Computed values

Crystal	Symmetry	System	expt.	Theory	Remark	Result
L12 Ni$_{3}$Cu	-	-	-	DFT (r2SCAN)	-	bulk modulus 206 GPa
ScWN$_{3}$	P2$_{1}$/m	-	-	r2SCAN shifted to the HSE06 gap	-	calculated onset above band gap 0.12 eV; onset of direct absorption at 10 per μm 2.80 eV; direct absorption at 589 nm 0.23 per μm; efficiency of an ideal solar cell 0.5 μm thick by direct absorption 16.7 %
CaRh2IrC	P4/mmm	-	-	DFT (r2SCAN)	-	absorption of a small sphere in water (400 to 700 nm) 15 μm²/μm³; absorption of a small sphere in water (700 to 1350 nm) 4.8 μm²/μm³
Ca$_{2}$CoRh$_{4}$B$_{4}$	Fmmm	-	-	DFT (r2SCAN)	-	permittivity at 633 nm (ε1) 1.3; permittivity at 633 nm (ε2) 21
Ba$_{3}$P$_{2}$Se$_{8}$	P2$_{1}$/c	-	-	r2SCAN+rVV10	-	electron effective mass 0.80 m_e
Cs$_{3}$Br$_{2}$I	P$\bar{3}$m1	-	-	DFT (PBEsol)	-	formation energy -1.8 eV/atom
Ti$_{3}$BrCl$_{7}$	P1	-	-	r2SCAN+U+rVV10 shifted to the HSE06 gap	-	refractive index at long wavelengths 2.16; electronic permittivity 4.68; refractive index at 589 nm 1.68; birefringence at long wavelengths 0.518; birefringence at 589 nm 0.904; onset of direct absorption at 1 per μm 1.55 eV
Ca$_{4}$Hf$_{3}$Ta$_{2}$N$_{10}$	C2/m	-	-	DFT (r2SCAN)	-	bulk modulus 174 GPa
CoAsO$_{4}$	C2/m	-	-	rev-vdW-DF2	-	electron effective mass 1.03 m_e
B$_{4}$C	Cm	free holes	-	r2SCAN + SOC	-	Seebeck coefficient at 900 K (doping 1e+18 per cm³) 645 μV/K; Seebeck coefficient at 900 K (doping 1e+19 per cm³) 449 μV/K; Seebeck coefficient at 900 K (doping 1e+20 per cm³) 269 μV/K; Seebeck coefficient at 900 K (doping 1e+21 per cm³) 145 μV/K
V3ON3	I-4	-	-	DFT (r2SCAN)	-	volume 10 Å³/atom
Ag3Ga2AlSe6	I-4	-	-	DFT (r2SCAN)	-	gap slope with pressure 50.2 meV/GPa; calculated gap slope with log volume -2.91 eV; calculated least direct gap slope with log volume -2.91 eV; hydrostatic bulk modulus 58.0 GPa
C$_{5}$N$_{4}$	R3c	-	-	r2SCAN+D4	-	volume 14 Å³/atom
Ti$_{2}$SbN	P6$_{3}$/mmc	-	-	DFT (r2SCAN)	-	wavelength (dip in reflectance) 510 nm; reflectance (dip in reflectance) 49 %
NiNTe	P2$_{1}$/c	-	-	r2SCAN+rVV10	-	unscreened plasma energy of free electrons 2.60 eV; least unscreened plasma energy over polarisations 0.36 eV; lowest plasmon 3.37 eV; width of clear window above plasmon 0.00 eV; sunlight absorbed by an opaque piece 62 %; daylight through a 10 nm film 52 %
alpha-GeSe	Pnma	-	smallest direct gap 1.15 eV (single crystal, room-temperature absorption)	vdW-DF2	-	calculated least direct gap 1.15 eV
Fr$_{2}$VSe$_{2}$S	C2/m	-	-	r2SCAN+rVV10	-	nearest neighbours (V–S) 2.23 Å; nearest neighbours (V–Se) 2.28 Å; nearest neighbours (Fr–Se) 3.63 Å
WAl2CN2	#160	-	-	DFT (r2SCAN)	-	least plasma energy over polarisations 1.05 eV; ratio of the second-greatest to the greatest of the three principal plasma energies 1; share of sunlight that a flat surface absorbs 51 %; plasmonic quality −ε1/ε2 at 555 nm 0.00; reflectance at 555 nm 32 %
Pb$_{5}$SnS$_{4}$Se$_{2}$	P$\bar{3}$m1	-	-	DFT (PBEsol)	without LO-TO splitting	highest zone-center phonon 225 cm-1
Fm-3m NbN(100) on P63cm YInO3(10-10)	-	-	-	r2SCAN+rVV10	this method failed a lab check: work of separation	work of separation 1.96 J/m²
Ba$_{2}$MnNbO$_{6}$	C2/c	at 600 K	-	r2SCAN+U	-	lattice thermal conductivity 3.0 W/(m K); isotopically pure lattice thermal conductivity 3.0 W/(m K); lattice thermal conductivity in 100 nm grains 2.4 W/(m K); lattice thermal diffusivity 1.0 mm²/s; isochoric heat capacity 2.91 MJ/(m³ K); heat capacity weighted anharmonic linewidth percent of frequency 4.4
La5Pd5Zn2	C2/m	-	-	DFT (r2SCAN)	-	electrons per atom (filled shells, Zn 3d) 9.9; band centre from the Fermi level (filled shells, Zn 3d) -7.51 eV
Zr2FeCoIr2Al2	P-4m2	-	-	DFT (r2SCAN)	-	formation energy -0.7 eV/atom
MgAg$_{2}$SiSSe$_{3}$	Cm	-	-	DFT (LDA)	-	calculated band gap 0.6 eV
Ni$_{6}$Si$_{5}$	P2$_{1}$/m	-	-	DFT (r2SCAN)	-	mean Bader basin volume (Ni) 12.2 Å³; mean Bader basin volume (Si) 11.7 Å³
ThCo2Si2	I4/mmm	-	-	DFT (PBEsol)	-	largest atomic moment 0.46 μB; magnetisation 0.14 T; size of the spin polarisation at Fermi level 34 %; lead of parallel spins over the best other order 7 meV per magnetic atom
LiB$_{2}$C$_{5}$N(001)	Pnma	-	-	DFT (r2SCAN)	-	surface ionization energy 4.8 eV
La$_{3}$YAg$_{2}$	Pmc2$_{1}$	-	-	DFT (r2SCAN)	-	calculated band gap 0.0 eV
LiEu$_{2}$(CN$_{2}$)Br$_{3}$	Fd$\bar{3}$m	-	-	r2SCAN and HSE06	-	highest polar longitudinal frequency 2086 cm-1
CdSe$_{6}$Br$_{2}$	C2/m	-	-	r2SCAN+rVV10	-	energy above hull 41 meV/atom; cohesive energy 2.59 eV/atom; density 4.98 g/cm³
AgIn$_{4}$Ga	I4/mcm	-	-	DFT (r2SCAN)	-	formation energy 0.0 eV/atom
PdAl$_{2}$	Pnma	-	-	DFT (r2SCAN)	-	plasma frequency 3.95 eV; rms Fermi velocity 6.04 ×10⁵ m/s; resistivity times mean free path 23.2 ×10⁻¹⁶ Ω m²; lowest plasma frequency 3.73 eV; highest plasma frequency 4.07 eV; resistivity times mean free path along best axis 19.6 ×10⁻¹⁶ Ω m²